Simulation summary

Al8IrZr2 (P4/mmm) | DFT-r2SCAN | Zr 4d projected DOS at the Fermi level (states/eV per Zr atom) 0.64 | Ir 5d projected DOS at the Fermi level (states/eV per Ir atom) 0.21 | Al 3p projected DOS at the Fermi level (states/eV per Al atom) 0.19
PtNiSi2 (P4mm) | DFT-r2SCAN | interband ε2 at 0.5 eV 12 | interband ε2 at 0.75 eV 19 | interband ε2 at 1 eV 24 | interband ε2 at 1.25 eV 24 | interband ε2 at 1.5 eV 19 | interband ε2 at 2 eV 21
ScAuGe (P-62m) | DFT-r2SCAN | mean atomic volume 18.2 A^3/atom [measured: ScAuGe (P63mc): volume 18.34 Å³/atom (diffraction)]
(010) Ga2SeTe2 surface (Cc), 14.0 Å film | DFT-HSE06 | E_vac − E_CBM 4.08 eV
gamma-bismuth stannate, conduction electrons | r2SCAN + SOC | thermopower S with 1e+18 carriers/cm³ at 600 K -524 μV K⁻¹ | thermopower S with 1e+19 carriers/cm³ at 600 K -330 μV K⁻¹ | thermopower S with 1e+20 carriers/cm³ at 600 K -172 μV K⁻¹ | thermopower S with 1e+21 carriers/cm³ at 600 K -111 μV K⁻¹
RuTaAs (F-43m) | DFT-HSE06 | theoretical minimum direct band gap 1.75 eV | theoretical E_gap with SO coupling 1.32 eV | theoretical Eg^dir (with SOC) 1.70 eV
Pu3CeNa4S8 (R-3m) | DFT-r2SCAN | ⟨V_Bader⟩(Na) 9.6 Å³ | ⟨V_Bader⟩(Ce) 20.0 Å³ | ⟨V_Bader⟩(Pu) 20.6 Å³ | ⟨V_Bader⟩(S) 33.2 Å³
MnFr3O4 (Imm2) | DFT-HSE06 | maximum absolute site-projected moment within Mn spheres 1.58 μ_B
Y3SBr7 (P3m1) | r2SCAN+rVV10 | E_hull 28 meV atom⁻¹ | atomisation energy per atom 4.56 eV per atom | volumetric mass density 4.00 g/cm3
Ti2Nd2O5S2 (I4/mmm), at 300 K | DFT-r2SCAN | percentage ratio of third-order to harmonic forces under classical thermal sampling 15 | four-phonon percentage of the total scattering rate of heat-carrying phonons 10 | tunnelling contribution as a percentage of thermal conductivity 9
orthorhombic Sr2Ge (Pnma), (101) surface, ending in Sr over Ge, from the bulk band edges | DFT-HSE06 | E_vac − E_CBM 1.94 eV
CoMgF6 (R-3) | r2SCAN+U | ⟨V_Bader⟩(Mg) 4.6 Å³ | ⟨V_Bader⟩(Co) 6.1 Å³ | ⟨V_Bader⟩(F) 13.1 Å³
Hf2TcAl (P4/mmm) | DFT-r2SCAN | E_f -0.55 eV per atom
PbBaSe2 (Pmm2) | r2SCAN+rVV10 | main component Vzz of the EFG tensor at Ba -1.27 ×10²¹ V/m² | EFG asymmetry parameter η at the Ba site 0.26 | Ba quadrupolar coupling constant CQ (absolute value) 7.23 MHz | highest pure quadrupole resonance frequency of barium 3.66 MHz | main component Vzz of the EFG tensor at Pb 5.55 ×10²¹ V/m² | EFG asymmetry parameter η at the Pb site 0.36
C10H10Br2Cl4CoN2 (P-1) | r2SCAN+rVV10 | main component Vzz of the EFG tensor at Co -0.89 ×10²¹ V/m² | EFG asymmetry parameter η at the Co site 0.40 | Co quadrupolar coupling constant CQ (absolute value) 9.06 MHz | highest pure quadrupole resonance frequency of cobalt 1.91 MHz
(010) Mo2Zn3O9 surface (P21/m), terminated by a half-occupied layer of Zn over 2 O | DFT-r2SCAN | perpendicular relaxation of the outermost zinc atoms away from the slab's central plane -0.49 angstrom
zinc-blende BeSe (F-43m), electrons | PBEsol on HSE06 bands | DOS effective mass including valley degeneracy at 300 K 0.80 m0 | effective density of states (300 K) 1.8 ×10¹⁹ per cm³ | modeled Seebeck coefficient at a carrier concentration of 1 × 10¹⁸ cm⁻³ and 300 K -420 μV K⁻¹ | calculated maximum power factor S²σ at T = 300 K 43 μW/(cm K²) | ion-clamped dielectric constant 5.50 | total dielectric constant (electronic + ionic) 7.2
Al2PtSr (R-3m) | HISS | theoretical energy band gap 0.00 eV
MgZrN2 (P3m1) | DFT-HSE06 | magnetic moment 0.00 μB/atom
Sr3W2O9 (C2/c), C on O's site, site 8f at 0.24 0.43 0.26 | DFT-HSE06 | transition level ε(4+/2+) measured from the VBM 2.74 eV | transition level ε(4+/2+) measured down from the CBM 1.56 eV | transition level ε(2+/+) measured from the VBM 2.85 eV | transition level ε(2+/+) measured down from the CBM 1.45 eV
barium tetratitanate (BaTi4O9) (Pmmn), O vacancy defect, site 4e at 0.25 0.6 0.94 | DD-RSH-CAM (remark: further charges may be stable) | no-phonon line energy for hole trapping by the defect in charge state +1 3.90 eV | reorganisation energy λ for hole capture by a centre of charge +1 1.45 eV | mean energy of the phonons coupled to hole capture by a centre of charge +1 82 meV | lower-bound estimate of the Huang–Rhys parameter S for hole trapping in charge state +1 17.6 | PL peak position for radiative hole capture by the +1 charge state 2.46 eV | emission FWHM at 300 K for hole capture in charge state +1 0.85 eV
TiZr2Te6 (C2/m) | r2SCAN+rVV10 | elastic tensor component C44 22.3 GPa | elastic tensor component C55 16.2 GPa | elastic tensor component C66 21.9 GPa | elastic tensor component C15 3.3 GPa | elastic tensor component C25 4.6 GPa | elastic tensor component C35 11.4 GPa
C4H5NO3 (P212121) | HSE06+D3 | longest center-to-vertex distance in the H coordination polyhedron 1.091 angstrom
HgMgSi2As4 (I-4) | DFT-r2SCAN | volumetric mass density 5.089 g/cm3 | average nearest-neighbor distance ⟨dNN⟩ 2.431 angstrom | unit-cell parameter a 5.900 angstrom | c lattice constant 10.89 angstrom | mean distance d_avg of the 4 nearest atoms from the As site 2.498 angstrom